Crystal & Space group & System & Functional & Remark & Result & experiment \\
\hline
Pd-Zn-Al compound Pd$_{2}$Zn$_{3}$Al$_{2}$ & C2/m, no. 12 & - & r²SCAN & - & nearest-neighbour Zn–Zn distance 2.61 Å; shortest Pd–Al bond length 2.64 Å & - \\
LiAuP$_{2}$ (lithium gold phosphide) & C2/m, no. 12 & (010) slab, film 14.5 angstroms in thickness & r2SCAN+SOC & doubtful: it includes the strain energy of another functional's geometry & γ$_{surf}$ 0.84 J/m^2 & - \\
B2 ScRh & Pm-3m & holes & r2SCAN+SOC & The undoped crystal's own electrons and holes change the coefficient by 10 μV/K or more up to 10²¹ per cm³ at 300 K, up to 10²¹ at 600 K and up to 10²¹ at 900 K, and the second set's often at heavier doping and lower temperature too. Those values, of which some even have their sign reversed, hang on the overlap, and on giving electrons and holes the same relaxation time & Seebeck coefficient α for a doping density of 1e+18/cm³ at 600 K -5 μV/K; Seebeck coefficient α for a doping density of 1e+19/cm³ at 600 K -5 μV/K; Seebeck coefficient α for a doping density of 1e+20/cm³ at 600 K -5 μV/K; Seebeck coefficient α for a doping density of 1e+21/cm³ at 600 K 0 μV/K & - \\
AgInMgS$_{2}$Se & Cm, no. 8 & - & GGA-PBEsol & - & ΔE$_{f}$ -0.70 eV atom⁻¹ & - \\
WC-type molybdenum mononitride & - & - & r²SCAN & - & width of the energy range where the principal components of Re ε differ in sign 0.00 eV; average interband contribution to Im(ε) in the 800–2500 nm range 28 & - \\
rutile niobium(IV) oxide & P4$_{2}$/mnm, no. 136 & - & the RPA on formation and cohesion (on r2SCAN's orbitals) & - & RPA atomization energy per atom 6.57 eV atom⁻¹; ACFDT-RPA formation energy -2.62 eV atom⁻¹ & formation enthalpy -797 kJ/mol (rutile type); NbO2 (tetragonal, I41/a): cohesive energy 6.9272 eV per atom (0 K) \\
GdK$_{2}$O$_{8}$RbTa$_{2}$ & P-3m1, no. 164 & - & r²SCAN & - & N$_{v}$ at room temperature 1.2e+21 cm⁻³; ΔE to next VB (same spin) 0.00 eV; energy distance to the opposite-spin VBM 0.00 eV & - \\
Y$_{2}$Cr$_{2}$C$_{3}$ (yttrium chromium carbide) & C2/m, no. 12 & (001) slab & r²SCAN & - & work function φ 3.89 eV & - \\
Tl2Pm2US6 & C2/m & - & HSE & 4f levels left out & theoretical bandgap 2.48 eV & - \\
titanium(IV) oxide-II & - & electrons & r2SCAN+SOC & - & Seebeck coefficient α for a doping density of 1e+18/cm³ at room temperature -786 μV/K; Seebeck coefficient α for a doping density of 1e+19/cm³ at room temperature -588 μV/K; Seebeck coefficient α for a doping density of 1e+20/cm³ at room temperature -391 μV/K; Seebeck coefficient α for a doping density of 1e+21/cm³ at room temperature -204 μV/K & - \\
Sr2Pd3InSn4 & P-4m2 & - & r²SCAN & - & DOS at the Fermi level (SOC included) 0.41 per eV per atom & - \\
BaMoO$_{3}$(100) deposited on BaAgP(10-10) & - & - & r2SCAN+rVV10 & this method failed a lab check: work of separation & work of interfacial separation 0.665 J/m^2 & - \\
clinopyroxene CaGe$_{2}$MgO$_{6}$ & - & Ge antisite on the Mg site, under the most favorable growth conditions for the defect & r2SCAN with HSE06 band edges & further charges may be stable & defect formation energy ΔH$_{D}$,q (q = +2, E$_{F}$ = E$_{V}$) -5.42 eV; defect formation energy ΔH$_{D}$,q (q = +1, E$_{F}$ = E$_{V}$) -1.46 eV; defect formation energy ΔH$_{D}$,q (q = 0, E$_{F}$ = E$_{V}$) 2.10 eV & - \\
ordered Ga$_{0.5}$Al$_{0.5}$P & C2, no. 5 & neutral P antisite on the Ga site (site 1 of 4), 32-atom supercell & DFT-LDA & doubtful & net spin magnetic moment per cell 0.172 Bohr magnetons; largest atomic spin magnetic moment 0.020 Bohr magnetons & - \\
ordered In$_{0.875}$Al$_{0.125}$P & F-43m, no. 216 & Fe atom occupying an In lattice site, site at 0 0 0, multiplicity 4, Wyckoff letter a & r2SCAN+rVV10 with HSE06 band edges & - & zero-phonon line energy E$_{ZPL}$ for capture of a hole by the defect with charge -1 1.07 eV; lattice relaxation energy for hole capture by the -1 charge state 0.09 eV; emission peak energy for radiative hole capture in charge state -1 0.98 eV; emission FWHM at room temperature for hole capture in charge state -1 0.16 eV & - \\
calcite calcium carbonate & R-3c, no. 167 & - & r²SCAN & without LO-TO splitting & highest phonon wavenumber at q = 0 (without LO–TO splitting) 1443 cm⁻¹ & CaCO3 (calcite, R-3c): highest zone-centre phonon 1440 cm⁻¹ (powder, film, micro-Raman) \\